compound	space group	case	method	remark	result	experimental value
rhombohedral Hf3N8TaTi4	R-3m, no. 166	-	r²SCAN	-	electrons per atom (filled shells, Hf 5d) 2.4; band centre from the Fermi level (filled shells, Hf 5d) -5.09 eV; electrons per atom (filled shells, Ti 3d) 2.5; band centre from the Fermi level (filled shells, Ti 3d) -3.71 eV; electrons per atom (filled shells, Ta 5d) 3.2; band centre from the Fermi level (filled shells, Ta 5d) -4.69 eV	-
amorphous Nb28.57O71.43	-	Ru_{Nb} defect, averaged over sites	HSE06	this method missed its lab check; a learned potential made the glass	vertical level above valence band (charge -3 to -2) 2.86 eV; vertical level below conduction band (charge -3 to -2) 1.45 eV	-
tetragonal LaSSb	P4/nmm, no. 129	-	r²SCAN+rVV10	-	unscreened plasma energy of free electrons 4.79 eV; least unscreened plasma energy over polarisations 0.33 eV; sunlight absorbed by an opaque piece 50 %; mean interband ε2 from 800 to 2500 nm 6.1	-
orthorhombic Br3CsCu2	Cmcm, no. 63	-	HSE06	-	theoretical least direct gap 3.09 eV; theoretical band gap with spin-orbit coupling 3.08 eV	optical gap = 3.89 eV (powder, photoluminescence excitation peak at room temperature)
CdSiBr6	R-3	-	r²SCAN	-	lattice constant a 6.527 Å; lattice constant c 17.75 Å; density 4.717 g/cm³; mean distance to the nearest neighbour 2.471 Å	-
trigonal CF2N2Sr2	P-3m1, no. 164	-	r²SCAN shifted to the HSE06 gap	-	refractive index at long wavelengths 1.64; electronic permittivity 2.70; refractive index at 589 nm 1.67; birefringence at long wavelengths 0.294; birefringence at 589 nm 0.319; Abbe number 44	-
Nb3.833Ti1.167Te4	I4/m, no. 87	randomly substituted solid solution	r²SCAN	-	formation energy -0.55 eV/atom	-
tetragonal BaBiFMg	P4/nmm, no. 129	(100) surface, 9.3 Å thick	PET-MAD-S 1.6 (machine-learned potential)	-	surface energy 0.65 J/m2	-
tetragonal CoFePdPt	I-4m2, no. 119	-	r²SCAN + spin-orbit coupling	-	orbital moments (spins along c, Co) 0.082 μB	-
Te2O5	P21	-	r²SCAN	signs depend on the cell's orientation	Pockels coefficient (r22) 5.04 pm/V; Pockels coefficient (r43) 4.63 pm/V; Pockels coefficient (r32) 4.00 pm/V; Pockels coefficient (r41) -2.64 pm/V; Pockels coefficient (r63) -1.82 pm/V; Pockels coefficient (r52) -1.44 pm/V	-
rhombohedral Mn3Na4NbS8	R-3m, no. 166	-	r²SCAN	-	theoretical band gap 0.00 eV	-
Ni2TaGa	Fm-3m	(331) surface, no spin	r²SCAN	-	work function 4.78 eV	-
tetragonal BiHfIr2SnTa	P-4m2, no. 115	-	r²SCAN	-	shear modulus 72 GPa; Young's modulus 190 GPa	-
Cd3HgBe2Te6	P3m1	-	GGA-PBEsol	-	lowest optical phonon at the zone centre (negative if imaginary) 16.96 cm⁻¹	-
stannite Cu2HgSiTe4	I-42m	-	r²SCAN+rVV10	-	bulk modulus 57 GPa	-
cubic Cl6Fr2InNa	Fm-3m, no. 225	-	r²SCAN+rVV10	-	distance to the next valence band 0.00 eV	-